Calculated properties

VCr2GaO6 (C2) | r2SCAN | largest spin moment on one atom 2.890 μB
rhombohedral bismuth iron nickel oxide Bi2FeNiO6 (R3, No. 146) | PBE+U | largest spin moment on one atom 4.220 μB
CuFeV4O12 (P-1) | r2SCAN | largest spin moment on one atom 3.718 μB
monoclinic iron thiophosphate (C2/m, No. 12), isolated sheet, 2 ML | rev-vdW-DF2 | largest spin moment on one atom 3.122 μB
orthorhombic manganese cobalt fluoride MnCoF4 (Cmm2, No. 35) | PBE+U | largest spin moment on one atom 4.258 μB
monoclinic CdCuMg2O8Zn4 (Pm, No. 6) | LDA | largest spin moment on one atom 0.521 μB | energy of mixing from MgCdZn2O4 and MgCuZn2O4 in the Pm structure -1.211 meV/atom
rhombohedral manganese zinc selenide MnZn4Se5 (11-20) surface (R3m, No. 160), 6.1 Å thin film | AM05 | largest spin moment on one atom 4.683 μB
TiCrPt4 (P63/mmc) | PBE | largest spin moment on one atom 3.570 μB
tetragonal chromium(III) tantalate (110) surface (I41md, No. 109), 9.3 Å thin film | PBEsol | largest spin moment on one atom 2.270 μB
hexagonal intermetallic Ti2Mg (P63/mmc, No. 194), same cell size and shape as Ti2Ga | PBEsol (remark: doubtful) | largest spin moment on one atom 0.111 μB
Eu3Pd7C2 (R-3m) | PBE+U | largest spin moment on one atom 6.750 μB
trigonal gadolinium lanthanum oxide GdLaO3 (P3m1, No. 156) | RPBE | largest spin moment on one atom 6.947 μB
rhombohedral C2HfSi (R3m, No. 160), substitutional Nb impurity at the Hf site (Nb_Hf), +2.25% biaxial strain in the (0001) plane (indexed on the ordered cell), 1 in 7 | PBE | largest spin moment on one atom 0.107 μB
rutile chromium(IV) oxide | HSE06 | largest spin moment on one atom 2.276 μB
hexagonal cesium vanadium bromide CsVBr3 (P63/mmc, No. 194) | PBEsol (remark: not the ground state) | largest spin moment on one atom 2.482 μB [measured: ordered moment = 1.8 μB (CsNiCl3 type, for V, extrapolated to 0 K, neutron diffraction)]
chromium silicon tritelluride, isolated sheet | LDA | largest spin moment on one atom 3.538 μB
monoclinic GeMn2MoO7 (Cm, No. 8), -2% (001) biaxial strain | PBE+U | largest spin moment on one atom 4.564 μB
monoclinic AlBN2 (Cm, No. 8), neutral Al vacancy (V_Al) (5-fold site), -0.5% biaxial strain in the (001) plane of the ordered structure, 32-atom supercell | PBE (remark: doubtful) | largest spin moment on one atom 0.509 μB
monoclinic CdNiO6Si2 (C2/c, No. 15) | r2SCAN | largest spin moment on one atom 1.719 μB
cubic boron nitride, Zn on the B site, 12.5% Zn | mBJ | largest spin moment on one atom 0.196 μB
monoclinic AlFeO6Sb2 (C2/m, No. 12) | WC (remark: doubtful) | largest spin moment on one atom 2.254 μB
monoclinic chromium phosphorus tetrasulfide (C2/m, No. 12), ferromagnetic | HSE06 | largest spin moment on one atom 2.817 μB [measured: CrPS4 (C2/m): ordered moment = 2.8 μB (for Cr, 3 K, neutron powder diffraction)]
BaSrFeBiO6 (F-43m), at 4 GPa | PBEsol (remark: not the ground state) | largest spin moment on one atom 2.279 μB
tetragonal CHgMn6NZn (P4/mmm, No. 123), superlattice, 2/2 stacking | PBE (remark: doubtful) | largest spin moment on one atom 3.013 μB